First-principles data

At the WC level, O3-NaScO2 [R-3m] (at 2 GPa) shows a calculated smallest direct gap of 4.723 eV. At the LDA level, YAlN2 [P3m1] (external pressure of 6 GPa) shows a calculated smallest direct gap of 2.659 eV. At the GW (G0W0 from PBE) level, gallium monoarsenide (GaAs) (-3% biaxial strain parallel to (001)) shows a calculated smallest direct gap of 1.490 eV. As measured, unstrained GaAs (F-43m) has a band gap of 1.35 eV (direct). At the LDA level, InSb3SeTe5 [Cm] (keeping the BiSb3SeTe5 lattice) (remark: doubtful: the gap is so narrow that the bands may be crossed or inverted) shows a calculated smallest direct gap of 0.255 eV. At the HSE06@PBE level, MgPb4Se3Te2 [Cm] (applied [100]–[010] shear of +2.25%) shows a calculated smallest direct gap of 1.273 eV. According to HSE06@PBE, In2GaP3 [I-4m2] has a calculated smallest direct gap of 1.575 eV. According to LDA, a two-dimensional crystal of Sb2Se2Te (bilayer, parallel stacking, Se over Te) has a calculated smallest direct gap of 0.548 eV. At the HSE06@PBE level, CaCS3 [R-3c] shows a calculated smallest direct gap of 2.669 eV. At the HSE06@PBE level, wurtzite ZnS [P63mc] shows a calculated smallest direct gap of 3.488 eV. Experiment gives it a band gap of 3.91 eV (2H, 2 K, gap at Gamma). According to GGA-PBEsol, barium triselenide (BaSe3) [P-42_1m] has a calculated smallest direct gap of 1.019 eV. As measured, BaSe3 (P-421m) has a smallest direct gap of 1.7 eV (powder, optical absorption edge). According to GGA-PBE, rock-salt CaO [Fm-3m] (on the lattice of CdO) has a calculated smallest direct gap of 4.012 eV. As measured, unstrained CaO (NaCl structure, Fm-3m) has a smallest direct gap of 6.88 eV (2 K, at X). According to HSE06@PBE, ordered Ge0.5Sn0.5O2 [Cmmm] (-1.5% uniaxial deformation along [010]) has a calculated smallest direct gap of 2.842 eV. At the PW91 level, KNbO3 [Amm2] shows a calculated smallest direct gap of 2.817 eV. According to PBE0@PBE, zinc-blende BP [F-43m] (+2.4% uniaxial strain along [001], other dimensions held) has a calculated smallest direct gap of 4.817 eV. Experimentally, BP (F-43m) has a smallest direct gap of 4.25 eV (film, photo- and electroreflectance). According to PBE0, B3 zinc monoxide (-1.5% uniaxial deformation along [111]) has a calculated smallest direct gap of 3.073 eV. Measurements on unstrained ZnO (zinc blende, F-43m) find a band gap of 3.27 eV. At the HSE06@PBE level, boron nitride (BN) [Fmm2] (external pressure of 4 GPa) shows a calculated smallest direct gap of 5.918 eV. In the lab, BN (hexagonal (layered), P63/mmc) shows a smallest direct gap of 6.42 eV (film, 300 K, photocurrent excitation spectroscopy).